Computed values

| formula | symmetry | system | theory | remark | result | expt. |
|---|---|---|---|---|---|---|
| cubic WV4Zr | F-43m, no. 216 | same cell size and shape as TiV4W | DFT (PBEsol) | - | room-temperature resistivity 97.7 μΩ-cm | - |
| cubic MoO2 | Fm-3m, no. 225 | - | HISS | - | atomic volume 9.7 Å³ per atom | MoO2 (P21/c): volume 10.83 Å³/atom (diffraction) |
| tetragonal In2CdSiAs4 | I-42m, no. 121 | (102) surface, top layer As, then CdIn2SiAs2, from the bulk band edges | hybrid DFT (HSE06) | - | surface EA 4.39 eV | - |
| tetragonal NiFe2Ti | P4/mmm, no. 123 | - | DFT (r2SCAN) | - | spontaneous magnetization 0.91 T; spin polarization at EF -91 % | - |
| CaPtAs | I41md | - | DFT (r2SCAN) | - | Ca 3d PDOS at EF (states/eV/Ca atom) 0.17; Pt 5d PDOS at EF (states/eV/Pt atom) 0.32; As 4s PDOS at EF (states/eV/As atom) 0.021; As 4p PDOS at EF (states/eV/As atom) 0.47 | - |
| rhombohedral KN3 | R-3m, no. 166 | +6.75% shear deformation between [1-100] and [11-20] | DFT (PBEsol) | without LO-TO splitting | maximum zone-center phonon frequency (no LO-TO splitting) 2134 1/cm | unstrained KN3 (I4/mcm): highest zone-centre phonon 2030 cm⁻¹ (powder, IR spectroscopy) |
| trigonal Al6Cu3Ru | P3m1, no. 156 | Fe(Al) defect (site 3 of 6), 1 out of 24 | hybrid DFT (HSE06) | doubtful: it includes the strain energy of another functional's geometry | substitution energy 1.40 eV | - |
| Sn6H14O5 | C2 | at 3 GPa | HISS | - | theoretical minimum direct energy gap 2.587 eV; directionally averaged hole effective mass (harmonic mean) 1.229 mₑ | - |
| monoclinic V2HgO6 | C2/m, no. 12 | - | r2SCAN+D4 | - | modulus of rigidity (G) 34 GPa; Young's modulus E 88 GPa | - |
| monoclinic PoTeSe4 | P2/m, no. 10 | +5.4% shear deformation between [100] and [010] | rVV10 | - | strain energy per atom 6.301 meV per atom; stress in shear 1.269 GPa | - |
| α-NbO2 | I4_1/a, no. 88 | valence-band holes | r2SCAN + SOC | The undoped crystal's own electrons and holes change the coefficient by 10 μV/K or more up to 10¹⁹ per cm³ at 600 K and up to 10²⁰ at 900 K, and the second set's often at heavier doping and lower temperature too. Those values, of which some even have their sign reversed, hang on the gap, and on giving electrons and holes the same relaxation time. r2SCAN usually makes a gap too narrow. HSE06 gives these bands a gap of 1.49 eV; The holes are so heavy that they may hop rather than move in bands, which the calculation assumes | S (900 K, doping 1e+18 cm⁻³) -205 μV K⁻¹; S (900 K, doping 1e+19 cm⁻³) -132 μV K⁻¹; S (900 K, doping 1e+20 cm⁻³) 327 μV K⁻¹; S (900 K, doping 1e+21 cm⁻³) 274 μV K⁻¹ | - |
| monoclinic Bi2PN | P2_1, no. 4 | - | r2SCAN+rVV10 | - | magnetization M 0.00 μ_B/atom | - |
| LaRu2Ge2B | P4/mmm | - | DFT (r2SCAN) | - | small-sphere absorption in water over the 400–700 nm range 13 μm²/μm³; small-sphere absorption in water over the 700–1350 nm range 7.4 μm²/μm³ | - |
| tetragonal Bi2InZr4 | I-42d, no. 122 | - | DFT (r2SCAN) | - | shortest Zr–In bond length 2.94 angstrom; shortest Zr–Bi bond length 2.97 angstrom | - |
| orthorhombic ZrHf2N | Cmmm, no. 65 | - | DFT (r2SCAN) | - | interband ε2 averaged over 800–2500 nm 25 | - |
| V5Ni | Cmmm | - | DFT (r2SCAN) | - | mass density 6.81 g/cm³ | - |
| Mg2Rh3Bi | P-3m1 | - | DFT (r2SCAN) | - | mean atoms-in-molecules (AIM) basin volume for Mg 5.3 Å3; mean atoms-in-molecules (AIM) basin volume for Rh 22.0 Å3; mean atoms-in-molecules (AIM) basin volume for Bi 19.4 Å3 | - |
| tetragonal ZrYS | P4/nmm, no. 129 | - | DFT (r2SCAN) | - | Y 4d PDOS at EF (states/eV/Y atom) 0.42; Zr 4d PDOS at EF (states/eV/Zr atom) 0.72; S 3p PDOS at EF (states/eV/S atom) 0.037 | - |
| rhombohedral ZnAu2AgSc4 | R-3m, no. 166 | - | DFT (r2SCAN) | - | density of states at the Fermi level 0.62 per eV per atom | - |
| tetragonal AlRuMnV | P4mm, no. 99 | - | DFT (r2SCAN) | - | unscreened intraband plasma energy 3.33 eV; lowest bare plasma energy over all polarisations 1.58 eV; lowest plasmon energy 19.32 eV; solar absorptivity of the opaque material 45 %; light transmittance τv of a 10 nm layer 17 %; spectral extent of optical hyperbolicity 0.00 eV | - |
| orthorhombic PdBaO2 | Cmcm, no. 63 | - | DFT (r2SCAN) | - | root-mean-square displacement of oxygen atoms along a at 298 K 0.130 angstrom; b-axis RMS displacement of O at 298 K 0.087 angstrom; square root of the c-axis mean-square displacement (MSD) of O at 298 K 0.081 angstrom | - |
| monoclinic CuIr3La6 | P2_1/m, no. 11 | - | DFT (r2SCAN) | - | lanthanum 5d occupation number per atom 2.1; barycentre of the filled part of the La 5d band referenced to the Fermi energy -2.24 eV; lanthanum 4f occupation number per atom 0.2; barycentre of the filled part of the La 4f band referenced to the Fermi energy -2.28 eV; iridium 5d occupation number per atom 8.0; barycentre of the filled part of the Ir 5d band referenced to the Fermi energy -2.74 eV | - |
| tetragonal RuYPO | P4/nmm, no. 129 | (001) plane strained biaxially by -0.5% | DFT (r2SCAN) | - | DOS near EF (about ±0.2 eV) 0.278 states/eV per atom; strain energy per atom 0.701 meV per atom; avg. in-plane stress (+ = tension) -1.396 GPa | - |
| 3R β-In2Se3 | - | - | LDA+SOC | - | DOS near EF (about ±0.2 eV) 0.166 states/eV per atom | - |
| monoclinic MoNb3Ta6 | P2_1/m, no. 11 | - | DFT (r2SCAN) | - | 46 component of the elastic stiffness tensor in Voigt notation -7.8 GPa | - |
| LaRhPtSb2 | P4/nmm | - | hybrid DFT (HSE06) | - | maximum magnitude of the atomic-sphere moment μ(Rh) 0.54 μ_B | - |
| chalcopyrite MgGeSb2 | - | (101) surface | DFT (r2SCAN) | - | surface energy per unit area 0.56 J/m² | - |
| tetragonal AuHf | P4/nmm, no. 129 | (001) surface | DFT (PBEsol) | - | WF 4.81 eV | - |
| triclinic Mn4Na8O11 | P1, no. 1 | - | r2SCAN+U | - | energy above the convex hull 20 meV per atom; mass density 3.77 g/cm³ | - |
| Y4PtAsTe2 | P2/m | - | r2SCAN+rVV10 | - | Y 4d PDOS at EF (states/eV/Y atom) 0.87; Pt 5d PDOS at EF (states/eV/Pt atom) 0.11; As 4s PDOS at EF (states/eV/As atom) 0.005; As 4p PDOS at EF (states/eV/As atom) 0.10; Te 5s PDOS at EF (states/eV/Te atom) 0.010; Te 5p PDOS at EF (states/eV/Te atom) 0.10 | - |
| orthorhombic InZn5Sc2 | Amm2, no. 38 | - | DFT (r2SCAN) | - | cell parameter a 4.419 angstrom; lattice constant b 5.927 angstrom; lattice constant c 10.52 angstrom; mass density 6.405 g/cm³; ⟨dNN⟩ 2.767 angstrom | - |
| orthorhombic VOCl | Pmmn, no. 59 | (001) surface, top layer Cl, then V | r2SCAN+U+rVV10 | - | cleavage energy per unit area 15.4 meV/Å^2; tensile surface stress τ averaged over in-plane directions 0.1 N/m | - |